First-principles data

MnV(PO4)2F2 (space group P-1, no. 2) by r2SCAN+U → atomic volume 11.9 Å^3/atom
Ca4MgAu5 (space group P4/mmm) by r2SCAN meta-GGA → atomic volume 22.3 Å^3/atom
NiRuGa2 (space group P4/mmm, no. 123) by r2SCAN meta-GGA → atomic volume 12.8 Å^3/atom
Cs2SiCl6 (space group Fm-3m, no. 225) by r2SCAN+rVV10 → atomic volume 28.5 Å^3/atom
CoCuAs (space group P4/nmm, no. 129) by r2SCAN meta-GGA → atomic volume 13.1 Å^3/atom
Cu8SnS8 (space group P-4m2, no. 115) by r2SCAN meta-GGA → atomic volume 17.7 Å^3/atom
Sc2IrPdIn4 (space group Amm2, no. 38) by r2SCAN meta-GGA → atomic volume 20.5 Å^3/atom
La6Al2SiS14 (space group P3, no. 143) by r2SCAN meta-GGA → atomic volume 23.5 Å^3/atom
Zr10BSb6 (space group P-31m, no. 162) by r2SCAN meta-GGA → atomic volume 21.2 Å^3/atom
YCrGeO5 (space group Pbam, no. 55) by r2SCAN+U → atomic volume 11.0 Å^3/atom
Fr4RbBr5 (space group Immm, no. 71) by r2SCAN+rVV10 → atomic volume 48.0 Å^3/atom
Ba2ZnIn4Al3 (space group P-4m2, no. 115) by r2SCAN meta-GGA → atomic volume 26.4 Å^3/atom
Ba2Ag5Ga5 (space group Amm2, no. 38) by r2SCAN meta-GGA → atomic volume 22.0 Å^3/atom
Mg2YSbO6 (space group R-3, no. 148) by SevenNet-l3i5 (machine-learned potential) → atomic volume 12.9 Å^3/atom
murchisite (Cr5S6) (space group P-31c) by r2SCAN meta-GGA → atomic volume 16.6 Å^3/atom; vs lab value: volume 16.21 Å³/atom (diffraction)
C3H20N4Se10 (space group Fmm2, no. 42) by rVV10 → atomic volume 15.7 Å^3/atom